With hybrid DFT (HSE06), we obtain for the (110) Ba2CaFeO6 surface (Fm-3m, cubic) (film 11.5 angstroms in thickness) (remark: doubtful) a calculated band gap of 0.4 eV. Calculations on Mo4ZnC2P (P-6m2, hexagonal) (using the Nb4ZnC2P cell parameters) with hybrid DFT (HSE06) yield a calculated band gap of 0.0 eV. Calculations on CaPd2GeSi (P4/nmm, tetragonal) with hybrid DFT (HSE06) yield a calculated band gap of 0.0 eV. Calculations on magnesium selenate (Pmn2_1, orthorhombic) with MN12-SX yield a calculated band gap of 5.6 eV. Calculations on ScHf4Ir2Cu3Sn2Ge3 (C2, monoclinic) with hybrid DFT (HSE06) yield a calculated band gap of 0.3 eV. With hybrid DFT (HSE06), we obtain for Ca4Nb2O9 (P1, triclinic) a calculated band gap of 4.1 eV. With DD-RSH-CAM, we obtain for magnesium tantalate (P4_2/mnm, tetragonal) (uniaxial [110] strain of +1.5%) a calculated band gap of 5.4 eV. Measurements on unstrained MgTa2O6 (P42/mnm) find a band gap of 4.28 eV (absorption edge in optical transmission). With hybrid DFT (HSE06), we obtain for NaBa2BrO6 (Fm-3m, cubic) a calculated band gap of 2.8 eV.